compound; symmetry; system; functional; remark; result; measured
TlCdGeBr5; C2/c; -; r2SCAN+rVV10; -; "Cd–Br nearest-neighbor distance 2.60 Å; Ge–Br nearest-neighbor distance 2.72 Å; Tl–Br nearest-neighbor distance 3.23 Å"; -
Cu2GeO3; Cc; (0 1 0)-oriented surface, t_film = 15.9 Å; r2SCAN+D3(BJ); doubtful: the cells may differ in a second way, such as a distortion that only some of them made, so their differences needn't come from the stated change; valence band maximum below the vacuum level 5.5 eV; -
Mn2RhO6; P-31m; -; r2SCAN+U+rVV10; -; "electron occupation of the 3d subshell per manganese atom 4.8; Mn 3d-band center vs. VBM (occupied states) -4.60 eV; electron occupation of the 4d subshell per rhodium atom 6.9; Rh 4d-band center vs. VBM (occupied states) -3.35 eV; electron occupation of the 2p subshell per oxygen atom 4.8; O 2p-band center vs. VBM (occupied states) -3.75 eV"; -
La10OSe14; I4_1/acd; -; GGA-PBEsol; -; "unit-cell parameter a 15.759 Å; c lattice constant 20.824 Å"; a = 15.92, c = 21.065 Å (293 K, diffraction)
Ba8Bi5Sb; I-4; -; HSE; -; calculated Eg 0.0 eV; -
MnSiO3; C2/c; -; r2SCAN+U; -; magnetic moment per atom 0.0 μB per atom; -
IrRh7; Fm-3m; Ni_{Ir}, 1/4 substitution; GGA-PBEsol; -; substitutional energy 0.1 eV; -
Zr4Co3Ge; Pm; -; r²SCAN; -; "volume dependence of the magnetic moment, ∂ln m/∂ln V 4.40; inverse volume compressibility 124 GPa"; -